First-principles data

* SnCd8Be7Ge16P32 (space group C2, no. 5), ISPIN = 1: r2SCANh volume 20.2 Å³ per atom
* indium aluminum nitride (InAl4N5) (space group Cc, no. 9): HSE06 hybrid DFT volume 11.2 Å³ per atom
* actinium iridium hydride (AcIrH4) (space group C2/c, no. 15): r2SCAN meta-GGA volume 12.1 Å³ per atom
* FeMnY2Ge2C (space group Cm, no. 8): r2SCAN meta-GGA volume 16.9 Å³ per atom
* TiCu2Al (space group P63/mmc): EAM (force field) volume 15.5 Å³ per atom [measured: TiCu2Al (Fm-3m): volume = 13.66 Å³/atom (diffraction)]
* manganese cobalt germanide (Mn5Co6Ge) (space group Immm, no. 71), uniaxial [001] strain of -2%: DFT (PBEsol) volume 11.1 Å³ per atom
* copper magnesium chloride (CuMg2Cl6) (space group C2/m, no. 12): r2SCAN+U+rVV10 volume 21.5 Å³ per atom
* rock-salt HgSe (space group Fm-3m): r2SCAN meta-GGA volume 23.6 Å³ per atom [measured: HgSe (F-43m): volume = 27.98 Å³/atom (diffraction)]